Calculated properties

According to r²SCAN, orthorhombic AlCo₂Nd₂ (space group Immm) has a N(E_F) of 0.56 per eV per atom.
At the r²SCAN level, orthorhombic Al₄Zn₂Ba (space group Cmmm) shows a partial DOS of Ba 5d states at E_F per eV and Ba atom of 0.49, a partial DOS of Zn 3d states at E_F per eV and Zn atom of 0.010 and a partial DOS of Al 3p states at E_F per eV and Al atom of 0.32.
At the r2SCAN+rVV10 with HSE06 band edges level, R-3m Bi3Se4(0001) on F-43m BN(110) (remark: this method failed a lab check: a barrier's change between two metals on one substrate) shows a Schottky barrier height for electrons of 2.30 eV and a Schottky barrier height for holes of 3.50 eV.
At the r2SCAN+rVV10 level, monoclinic Bi₂Sn₂Ba₃ (space group C2/m) shows an ε″ (interband, 0.5 eV) of 23, an ε″ (interband, 0.75 eV) of 31, an ε″ (interband, 1 eV) of 22, an ε″ (interband, 1.25 eV) of 18, an ε″ (interband, 1.5 eV) of 14 and an ε″ (interband, 2 eV) of 11.
According to PBEsol, marcasite-type iron diselenide has a computed smallest direct band-gap energy E_g,dir of 0.89 eV.
Experiment gives BaSiO3 (P212121) a static permittivity of 11.1 (polycrystal, 92.4% dense, Hakki-Coleman resonator). At the r²SCAN level, 9R-barium metasilicate shows a static k value of 23.8.
At the r2SCAN+U+rVV10 level, trigonal TcNiCl₆ (space group P-31m) shows a magnetic moment of 0.00 μB per atom.
At the r2SCAN with HSE06 band edges level, an interstitial hydrogen atom in triclinic Ti₅Pb₅O₁₄ (space group P1) (remark: further charges may be stable) shows a zero-phonon line for hole capture in charge state 0 of 1.22 eV.
According to r²SCAN, orthorhombic plutonium monosilicide (space group Pnma) has a nearest-neighbour spacing d(Si–Si) of 2.42 angstrom and a shortest Pu–Si distance of 3.01 angstrom.
According to r2SCAN+rVV10, PdPaBr6 (space group C2/m) has an average electron effective mass of 1.60 m₀.
At the r²SCAN level, hexagonal ZnLaAsN (space group P6₃mc) shows a shortest Zn–N distance of 1.93 angstrom, a shortest La–N distance of 2.39 angstrom and a shortest Zn–As distance of 2.51 angstrom.
At the PBEsol level, tetragonal Mo₂TaZrGe₂ (space group P4mm) shows a softest optical mode frequency at q = 0 (negative if unstable) of 92.18 cm^-1.
According to r2SCAN+U+rVV10, rhombohedral CoNa₃K₃Br₈ (space group R-3m) has a computed smallest direct band-gap energy E_g,dir of 3.14 eV.
At the r²SCAN level, Ba2Mg3Ag (space group R-3m) shows an elastic constant C11 of 35.5 GPa, an elastic constant C12 of 19.5 GPa, an elastic constant C13 of 19.2 GPa, an elastic constant C33 of 39.0 GPa, an elastic constant C44 of 13.3 GPa and an elastic constant C14 of 0.5 GPa.
At the r²SCAN level, rhombohedral silica (space group R32) shows a first-step gravimetric water uptake from ice, relative to the starting solid of 15.0 %.
According to optB88-vdW, antimony substituting for sulfur in 1T-niobium disulfide (sublattice concentration 1/18) has a density of states within about 0.4 eV of the Fermi energy of 0.504 states/eV per atom.